{"formula": "Ca1 Co1 F4", "sg": "I4₁/a, no. 88", "xc": "HSEsol", "computed band gap [eV]": 5.45}
{"formula": "Cu1 Ge1 Sr1", "sg": "P6₃/mmc, no. 194", "xc": "M06-SX", "computed band gap [eV]": 0.00}
{"formula": "Hg3 Se2 Te2 Zn1", "sg": "R3m, no. 160", "xc": "DFT-r2SCAN", "computed band gap [eV]": 0.00}
{"formula": "(100) Ag5 Pt6 surface", "sg": "C2/m, no. 12", "case": "7.4 Å film", "xc": "DFT-HSE06", "computed band gap [eV]": 0.00}
{"formula": "Li1 O4 Ti3", "sg": "C2/m, no. 12", "xc": "DFT-r2SCAN", "computed band gap [eV]": 0.00}
{"formula": "Ba2 Cu1 Ga3 Pd4", "sg": "P4̄m2, no. 115", "xc": "DFT-r2SCAN", "computed band gap [eV]": 0.00}
{"formula": "Ga8 P7 Sb1", "sg": "I4̄2m, no. 121", "case": "+0.8% biaxial strain in the (001) plane", "xc": "DFT-HSE06", "computed band gap [eV]": 1.90}
{"formula": "Ag2 Cd1 Ge1 S2 Se1 Te1", "sg": "P1, no. 1", "xc": "DFT (LDA)", "computed band gap [eV]": 0.00}
{"formula": "hexagonal lithium iodate", "xc": "DFT-r2SCAN", "computed band gap [eV]": 3.70, "expt.": "band gap 4.37 eV (room-temperature experimental gap)"}
{"formula": "C₅H₇Cl₃O", "sg": "P2₁/c, no. 14", "xc": "DFT-HSE06", "computed band gap [eV]": 5.27}
{"formula": "Ge2 Mn1 Se4", "sg": "R3̄m, no. 166", "xc": "r2SCAN+U+rVV10", "computed band gap [eV]": 0.00}
{"formula": "Cd2 Ga1 Li1 Se4", "sg": "I4̄, no. 82", "xc": "DFT-HSE06", "computed band gap [eV]": 2.29}